DFT results

NpPuO₆Br₂ in C2/m by r2SCAN+U -> hull distance 141 meV/atom, density of states at the Fermi level 0.29 per eV per atom, bare Sommerfeld coefficient 6.9 mJ/(mol K²), mass per unit volume 5.77 g/cm^3, electronic density of states N(E_F) with SO coupling 0.32 per eV per atom
Y₂BiO₅ in P1̄ by PET-MAD, harmonic, at constant volume, on a structure that the potential relaxed and DFT didn't -> constant-volume heat capacity C_V at 298 K (MLIP, harmonic approximation) 163.2 J/(mol K)
Zr2Si in I4/mcm by r2SCAN meta-GGA -> lowest ω_opt(Γ) (< 0 if imaginary) 151.5 cm⁻¹, mean coefficient of linear thermal expansion at T = 300 K 6.906 ×10⁻⁶ K⁻¹, linear thermal expansivity normal to the c-axis at 300 K 5.069 ×10⁻⁶ K⁻¹, c-axis coefficient of thermal expansion (CTE) at 300 K 10.58 ×10⁻⁶ K⁻¹, mean Gruneisen parameter ⟨γ⟩ (300 K) 1.384, heat capacity at constant pressure (300 K) 69.69 J/(mol K)
amorphous As39S61 by r2SCAN+rVV10 (remark: a learned potential made the glass) -> phonon contribution to the entropy at 300 K 4.11 k_B per atom, zero-point energy per atom 37.4 meV/atom
SrMnGe2O6 in C2/c by r2SCAN+U -> 50 K vibrational entropy 13 J/(mol K), 100 K vibrational entropy 52 J/(mol K), 200 K vibrational entropy 136 J/(mol K), 298 K vibrational entropy 205 J/(mol K), 600 K vibrational entropy 353 J/(mol K), 1000 K vibrational entropy 474 J/(mol K)
GaAlS3 in R32 by DFT (PBEsol) -> lowest ω_opt(Γ) (< 0 if imaginary) 99.88 cm⁻¹, mean coefficient of linear thermal expansion at T = 300 K 9.504 ×10⁻⁶ K⁻¹, mean Gruneisen parameter ⟨γ⟩ (300 K) 1.347, heat capacity at constant pressure (300 K) 111.50 J/(mol K), S at 298.15 K 125.40 J/(mol K)
Ti₂Ga in P6₃/mmc by PET-OMAD-S (machine-learned potential) -> lowest ω_opt(Γ) (< 0 if imaginary) 112.0 cm⁻¹, mean coefficient of linear thermal expansion at T = 300 K 12.05 ×10⁻⁶ K⁻¹, mean Gruneisen parameter ⟨γ⟩ (300 K) 1.815, heat capacity at constant pressure (300 K) 70.80 J/(mol K), S at 298.15 K 88.56 J/(mol K)
Si2SeS3 in C2 by r2SCAN meta-GGA -> mean coefficient of linear thermal expansion at T = 300 K 9.345 ×10⁻⁶ K⁻¹, mean Gruneisen parameter ⟨γ⟩ (300 K) 0.516, heat capacity at constant pressure (300 K) 125.10 J/(mol K), S at 298.15 K 150.66 J/(mol K)
HfZrVTeSe₅ in P1 by PBEsol+DMFT -> Sommerfeld parameter γ 51.048 mJ/(mol K²)
YPtAu₂ in Cmcm by r2SCAN meta-GGA -> hull distance 78 meV/atom, atomisation energy per atom 4.95 eV per atom, density of states at the Fermi level 0.32 per eV per atom, bare Sommerfeld coefficient 2.96 mJ/(mol K²), mass per unit volume 14.06 g/cm^3, DFT+SOC formation energy -0.783 eV per atom
PdBi2 in I4/mmm by PBEsol with the coupling to phonons -> linear specific heat coefficient 5.51 mJ/(mol K²); vs expt.: Sommerfeld coefficient 7.56 mJ/(mol K²) (β, single crystal, specific heat)
kotulskite (PdTe) in P63/mmc, +2.25% shear strain between [1-100] and [0001] by PBEsol+DMFT -> Sommerfeld parameter γ 2.448 mJ/(mol K²); vs expt.: PdTe (P63/mmc): Sommerfeld coefficient 6.3 mJ/(mol K²) (below 10 K, from the heat capacity, on a polycrystal)
SrCaMgAsSb in Cmc21 by DFT (PBEsol) -> lowest ω_opt(Γ) (< 0 if imaginary) 56.12 cm⁻¹, mean coefficient of linear thermal expansion at T = 300 K 13.07 ×10⁻⁶ K⁻¹, mean Gruneisen parameter ⟨γ⟩ (300 K) 1.096, heat capacity at constant pressure (300 K) 120.45 J/(mol K), S at 298.15 K 186.15 J/(mol K)
Ti₄ZnAlN₂ in P6̄m2 by PBEsol+DMFT -> Sommerfeld parameter γ 8.856 mJ/(mol K²)
LaRh₃B₂ in P6/mmm by r2SCAN meta-GGA -> hull distance 20 meV/atom, atomisation energy per atom 6.16 eV per atom, density of states at the Fermi level 0.49 per eV per atom, bare Sommerfeld coefficient 6.90 mJ/(mol K²), mass per unit volume 9.52 g/cm^3; vs expt.: Sommerfeld coefficient 11.82 mJ/(mol K²) (from the heat capacity, on a polycrystal)
La₃CuAl in C2/m by r2SCAN meta-GGA -> hull distance 34 meV/atom, atomisation energy per atom 4.08 eV per atom, density of states at the Fermi level 0.85 per eV per atom, bare Sommerfeld coefficient 10.00 mJ/(mol K²), mass per unit volume 5.98 g/cm^3
Ti₂Nb₃Co₄CuGe₅ in I4̄m2 by r2SCAN, harmonic -> ratio of upper to lower edge energy of the lowest-energy phonon gap with the r2SCAN meta-GGA (taken as 1 if gapless) 1, E_ZPE (r2SCAN) 40.8 meV/atom, r2SCAN vibrational entropy at 298 K 390 J/(mol K)
CoIr₂ in P3̄m1 by r2SCAN meta-GGA -> hull distance 38 meV/atom, atomisation energy per atom 6.29 eV per atom, density of states at the Fermi level 1.07 per eV per atom, bare Sommerfeld coefficient 7.56 mJ/(mol K²), mass per unit volume 18.48 g/cm^3, DFT+SOC formation energy 0.027 eV per atom
MoFeP in P2₁/m by r2SCAN meta-GGA -> hull distance 41 meV/atom, density of states at the Fermi level 0.53 per eV per atom, bare Sommerfeld coefficient 3.78 mJ/(mol K²), mass per unit volume 8.38 g/cm^3
Sc₂MgHf in P4/mmm by r2SCAN meta-GGA -> hull distance 5 meV/atom, atomisation energy per atom 4.05 eV per atom, density of states at the Fermi level 0.88 per eV per atom, bare Sommerfeld coefficient 8.24 mJ/(mol K²), mass per unit volume 5.19 g/cm^3, DFT+SOC formation energy -0.022 eV per atom
Sc₂FePd in P4/mmm by PBEsol+DMFT -> Sommerfeld parameter γ 3.548 mJ/(mol K²)
Mg₂Rh₅B₂As in P4/mbm by r2SCAN meta-GGA -> hull distance 0.0 meV/atom, atomisation energy per atom 5.21 eV per atom, density of states at the Fermi level 0.39 per eV per atom, bare Sommerfeld coefficient 9.3 mJ/(mol K²), mass per unit volume 8.56 g/cm^3
HfFe2SiC in Cmcm by r2SCAN meta-GGA -> hull distance 176 meV/atom, atomisation energy per atom 5.99 eV per atom, density of states at the Fermi level 0.33 per eV per atom, bare Sommerfeld coefficient 3.95 mJ/(mol K²), mass per unit volume 8.92 g/cm^3, DFT+SOC formation energy -0.398 eV per atom
Rb₂NiOs₃O₁₂ in C2 by r2SCAN meta-GGA -> hull distance 18 meV/atom, atomisation energy per atom 4.89 eV per atom, density of states at the Fermi level 0.21 per eV per atom, bare Sommerfeld coefficient 9.0 mJ/(mol K²), mass per unit volume 6.45 g/cm^3, DFT+SOC formation energy -1.307 eV per atom
Hf₆AlSn₂ in P6̄2m by r2SCAN meta-GGA -> hull distance 17 meV/atom, atomisation energy per atom 5.74 eV per atom, density of states at the Fermi level 0.49 per eV per atom, bare Sommerfeld coefficient 10.35 mJ/(mol K²), mass per unit volume 11.45 g/cm^3, DFT+SOC formation energy -0.382 eV per atom
λ-praseodymium borate (PrBO3) by r2SCAN, quasi-harmonic to first order, at constant pressure, with the electrons' part, if any -> constant-pressure heat capacity C_p at 300 K computed with the r2SCAN functional 84.5 J/(mol K)
Mo₆PtAl in Pm3̄ by DFT (PBEsol) -> lowest ω_opt(Γ) (< 0 if imaginary) 125.7 cm⁻¹, mean coefficient of linear thermal expansion at T = 300 K 5.991 ×10⁻⁶ K⁻¹, mean Gruneisen parameter ⟨γ⟩ (300 K) 1.864, heat capacity at constant pressure (300 K) 189.04 J/(mol K), S at 298.15 K 232.00 J/(mol K)
Sr₃Si₂As₄ in C2/c by r2SCAN+rVV10 -> C_V,m at 50 K 73.8 J/(mol K), C_V,m at 100 K 143.1 J/(mol K), C_V,m at 200 K 192.6 J/(mol K), C_V,m at 298 K 207.9 J/(mol K), C_V,m at 600 K 219.6 J/(mol K), C_V,m at 1000 K 223.2 J/(mol K)
a-Al₀.₅₆Zr₀.₃₉Ti₀.₀₅O₁.₇₂ by r2SCAN+rVV10 (remark: a learned potential made the glass) -> phonon contribution to the entropy at 300 K 1.89 k_B per atom, zero-point energy per atom 80.5 meV/atom
CaZn₂Ge₂ in I4/mmm by r2SCAN meta-GGA -> hull distance 23 meV/atom, atomisation energy per atom 2.93 eV per atom, density of states at the Fermi level 0.21 per eV per atom, bare Sommerfeld coefficient 2.45 mJ/(mol K²), mass per unit volume 5.47 g/cm^3
Er₂Nb₃Ge₄ in Pnma by r2SCAN meta-GGA -> hull distance 0.0 meV/atom, density of states at the Fermi level 0.33 per eV per atom, bare Sommerfeld coefficient 6.93 mJ/(mol K²), mass per unit volume 8.98 g/cm^3
KMgBi in P4/nmm by r2SCAN, harmonic, at constant volume -> C_v (r2SCAN, harmonic, T = 298 K) 72.3 J/(mol K)